Within CAM-B3LYP, InTiLa$_{2}$O$_{6}$ (R$\bar{3}$) is found to have a volume of 13.3 A^3/atom.

SrEuAmNbO6 (P-1) was studied in r²SCAN, where its volume equals 14.5 A^3/atom.

TiPuBr$_{6}$ (C2/m) was studied in r²SCAN+U+rVV10, where its volume equals 31.3 A^3/atom.

In experiments on C10H8 (P21/c), the volume is 9.51 Å³/atom (293 K, diffraction). C$_{10}$H$_{8}$ (P2$_{1}$/c) was studied in rVV10, where its volume equals 9.2 A^3/atom.

Within r²SCAN, PaTh$_{3}$Ce$_{2}$P$_{6}$ (C2/m) is found to have a volume of 24.9 A^3/atom.

Within r²SCAN+rVV10, Au2SnMoS6 (Pm) is found to have a volume of 21.7 A^3/atom.

Within HSE, InKFr$_{2}$Cl$_{6}$ (Fm$\bar{3}$m) is found to have a volume of 34.2 A^3/atom.

Within r²SCAN+U, VSn$_{2}$Sr$_{3}$O$_{9}$ (C2/m) is found to have a volume of 12.8 A^3/atom.

Within r²SCAN, Pt$_{5}$ScSb (P4/mmm) is found to have a volume of 17.3 A^3/atom.

Sn$_{5}$Th$_{2}$N$_{2}$ (I4/mmm) was studied in r²SCAN+rVV10, where its volume equals 24.4 A^3/atom.

Ta$_{2}$LaRbO$_{7}$ (P4/mmm) was studied in r²SCANh, where its volume equals 15.3 A^3/atom.

Within r²SCAN, Y3Mg3RhIrCu (P-6) is found to have a volume of 20.7 A^3/atom.

Within r²SCAN, In$_{2}$PdMg$_{5}$ (I4/mmm) ((001) biaxial strain, ε = -0.5%) is found to have a volume of 20.0 A^3/atom.

Within r²SCAN+U, Co$_{3}$La$_{2}$BaO$_{9}$ (P$\bar{3}$) is found to have a volume of 11.6 A^3/atom.

GaZnLa (Imm2) was studied in N12, where its volume equals 21.8 A^3/atom.

Within r²SCAN, La2Fe2Ni15 (R-3m) is found to have a volume of 12.9 A^3/atom.

Zr$_{2}$HfC$_{3}$ (P3m1) ((0001) biaxial strain, ε = -0.8%) was studied in SevenNet-l3i5 (machine-learned potential), where its volume equals 16.3 A^3/atom.

LiK$_{2}$OCl (P4/mmm) was studied in r²SCAN, where its volume equals 21.1 A^3/atom.

In the lab, CrSc2C3 (Pbam) shows a volume of 11.17 Å³/atom (diffraction). Within r²SCAN, CrSc$_{2}$C$_{3}$ (Pbam) is found to have a volume of 11.1 A^3/atom.

Within r²SCAN, InZn$_{3}$Sr$_{2}$ (Cm) is found to have a volume of 25.3 A^3/atom.

Within PET-OMat-S (machine-learned potential), Al$_{4}$CdSbAs$_{3}$Se (Pm) is found to have a volume of 25.9 A^3/atom.

Within PET-OMat-S (machine-learned potential), MoMn3Pd12 (P4/mmm) is found to have a volume of 15.1 A^3/atom.

RhAgBaF$_{6}$ (P312) was studied in r²SCAN, where its volume equals 17.5 A^3/atom.

InNiRhY (Imm2) was studied in GGA-PBEsol, where its volume equals 17.2 A^3/atom.